What is the ionization potential of silver (Ag)? It is 7.58 eV.

The ionization potential of cadmium (Cd) is 8.99 eV.

The ionization potential of the indium (In) atom is 5.79 eV.

The measured ionization potential of tin (Sn) is 7.34 eV.

Antimony (Sb) has an ionization potential of 8.61 eV.

The element tellurium (Te) has an ionization potential of 9.01 eV.

Iodine (I)'s ionization potential is 10.45 eV.

What is the ionization potential of xenon (Xe)? It is 12.13 eV.

For cesium (Cs), the ionization potential is 3.89 eV.

The ionization potential of barium (Ba) is 5.21 eV.